Calculated properties

We ran r2SCAN on scheelite-type SrMoO4 and found that its lattice thermal conductivity along a at 300 K by the Boltzmann equation in r2SCAN is 3.89 W/(m K), its lattice thermal conductivity along b at 300 K by the Boltzmann equation in r2SCAN is 3.89 W/(m K), its lattice thermal conductivity along c at 300 K by the Boltzmann equation in r2SCAN is 3.32 W/(m K), its free path beyond which half of the heat is carried at 300 K by the Boltzmann equation in r2SCAN is 16.6 nm, its mean lattice thermal conductivity with one isotope of each element at 300 K by the Boltzmann equation in r2SCAN is 3.75 W/(m K) and its share of the heat-carrying phonons' scattering that is by four-phonon collisions at 300 K by the Boltzmann equation in r2SCAN is 7.7 %. Experimentally, SrMoO4 (I41/a) has a thermal conductivity of 4.2 W/(m K) (in the basal plane, 300 K) and a thermal conductivity of 4.16 W/(m K) (along c, 295 K, quoted from Flournoy and Brixner 1965).
When BaCuP [P-6m2] is calculated with LDA, the volume is 22 Å³ per atom.
When a hydrogen interstitial in MoS2 [P63/mmc] is calculated with r²SCAN+rVV10 with HSE06 band edges (remark: The perfect crystal gains by a distortion that a defect or a carrier set off in another calculation, so it is probably unstable at 0 K, and these numbers are for the undistorted form), the unpaired electrons (charge +1) is 0.00, the unpaired electrons (charge 0) is 1 and the unpaired electrons (charge -1) is 0.00.
We ran r²SCAN+rVV10 on the orthorhombic Sr2Sn(001)/ilmenite-type CaSnO3(10-14) interface and found that its work of separation is 1.41 J/m², its shortest distance across is 2.45 Å and its interface dipole is -0.753 eV.